Hf4Fe2In5 in P2/m; r2SCAN; mean field temperature 630 K; Curie Weiss temperature 630 K; magnon bandwidth 718 meV
ordered Ga0.75Al0.25P0.75As0.25 in R3m; PET-OMat-S (machine-learned potential); energy of formation -0.4 eV/atom
YThPt6 in P4/mmm; r2SCAN; unscreened plasma energy of free electrons 4.10 eV; least unscreened plasma energy over polarisations 3.57 eV; lowest plasmon 13.27 eV; sunlight absorbed by an opaque piece 47 %; daylight through a 10 nm film 9 %; width of hyperbolic range 0.00 eV
amorphous Se68As24Te8; r²SCAN+rVV10 (remark: a learned potential made the glass); density 4.49 g/cm³
ordered In0.2Al0.8P0.6As0.4 in Imm2, -3.6% biaxial strain in the (001) plane; PBEsol; lowest optical phonon at the zone centre (negative if imaginary) 56.38 cm⁻¹
Cu3SeAt in Cm; r²SCAN+rVV10; energy above hull 37 meV/atom; density 7.60 g/cm³; formation energy with spin-orbit coupling -0.028 eV/atom
Ce(SO4)(OH) in P21/c; r²SCAN+U; volume 12 Å³/atom; vs experiment: volume 11.77 Å³/atom (293 K, diffraction)
C13H17NO4 in P-1; r²SCAN+rVV10; electrons per atom (filled shells, C 2p) 2.8; band centre from the valence band top (filled shells, C 2p) -4.44 eV; electrons per atom (filled shells, H 1s) 0.7; band centre from the valence band top (filled shells, H 1s) -5.30 eV; electrons per atom (filled shells, O 2p) 4.6; band centre from the valence band top (filled shells, O 2p) -3.96 eV
TlCl2 in I41/a, holes; HSE06+SOC (remark: The holes are so heavy that they may hop rather than move in bands, which the calculation assumes); Seebeck coefficient at 300 K (doping 1e+18 per cm³) 735 μV/K; Seebeck coefficient at 300 K (doping 1e+19 per cm³) 537 μV/K; Seebeck coefficient at 300 K (doping 1e+20 per cm³) 338 μV/K; Seebeck coefficient at 300 K (doping 1e+21 per cm³) 138 μV/K
ordered AgAl0.5Ga0.5O2 in P-3m1, 1 + 1 superlattice; PBEsol+D3; volume 11 Å³/atom
Pd3Pb2Sb (20-21) in P63/mmc; PBEsol; surface energy 0.9 J/m2
Y2CuAuO4 in P-6m2, at 600 K; r2SCAN; cubic forces at classical thermal displacements percent of harmonic 27; four phonon percent of heat carrying phonons scattering 22; tunnelling percent of conductivity 5
CuPdF4 in C2/m; r2SCAN; net moment 0.2 μB/atom
Ca2Nb2O7 in C2/m, +1% biaxial strain in the (001) plane; r2SCAN; volume 16 Å³/atom; vs experiment: unstrained Ca2Nb2O7 (Pna21): volume 12.73 Å³/atom (293 K, diffraction)
Zr4NiP in P4/mcc; PBEsol; volume 18 Å³/atom
TaRe3 in P4/nmm; PBEsol; lowest optical phonon at the zone centre (negative if imaginary) 75.13 cm⁻¹
TiS3 in P21/m, +4.5% shear strain between [010] and [001]; rev-vdW-DF2; energy relative to the unstrained cell 2.497 meV/atom; shear stress 0.944 GPa
C4H24Cl7LuN4 in Pba2; r²SCAN+rVV10; energy above hull 43 meV/atom; cohesive energy 3.70 eV/atom; density 1.98 g/cm³
RbCaZrF7 in Cmcm; r2SCAN; electrons per atom (filled shells, Rb 4p) 6.0; band centre from the valence band top (filled shells, Rb 4p) -6.86 eV; electrons per atom (filled shells, Zr 4d) 1.5; band centre from the valence band top (filled shells, Zr 4d) -2.80 eV; electrons per atom (filled shells, F 2p) 5.7; band centre from the valence band top (filled shells, F 2p) -1.66 eV
RbGaCr2O8 in C2/m, point defect Ni(Ga), in equilibrium with the phases into which the crystal would decompose; r²SCAN with HSE06 band edges; formation energy with Fermi level in mid gap 0.68 eV
Zr8O10N2Se3 in R-3m; HSE06; calculated band gap 0.7 eV
Na4Al3Ge3O12Cl sodalite; r²SCAN shifted to the HSE06 gap; onset of direct absorption at 10 per μm 6.91 eV; direct absorption at 589 nm 0.00 per μm; efficiency of an ideal solar cell 0.5 μm thick by direct absorption 0.0 %
HfRuGa in P-62m; r2SCAN; energy of formation -0.7 eV/atom
C7H11NOS in P-1; r²SCAN+rVV10; volume 8 Å³/atom; vs experiment: volume 8.99 Å³/atom (292 K, diffraction)
BaP4Te2 in Pnma, at 300 K; r²SCAN+rVV10; frequency below which heat is carried in 100 nm grains (50%) 85 cm-1; frequency below which heat is carried in 100 nm grains (90%) 188 cm-1
Ca3Cu4Al2 in C2/m; r2SCAN; electrons per atom (filled shells, Cu 3d) 9.8; band centre from the Fermi level (filled shells, Cu 3d) -3.22 eV; electrons per atom (filled shells, Al 3p) 3.2; band centre from the Fermi level (filled shells, Al 3p) -2.23 eV
NaBr (110)/WSe2 (0001) interface, coincidence cell 2; r²SCAN+rVV10; work of separation 0.223 J/m²; shortest distance across 3.50 Å; interface dipole 0.168 eV
Ca4PdAu2Ag in R-3m, (11-20) surface, 5.0 Å film; HSE06 (remark: doubtful: it includes the strain energy of another functional's geometry); surface energy 0.6 J/m2
Ca4BiI5 in C2/m; r²SCAN+rVV10; calculated band gap 1.6 eV
ErPdZn in P-62m; r2SCAN; absorption of a small sphere in water (400 to 700 nm) 23 μm²/μm³; absorption of a small sphere in water (700 to 1350 nm) 4.8 μm²/μm³
Li5ReO5 in C2/m; HSE06; calculated band gap 1.4 eV
tetragonal MoO2 (100)/rhombohedral Al2O3 (0001) interface; r²SCAN+rVV10; shortest distance across 1.87 Å; interface dipole 0.181 eV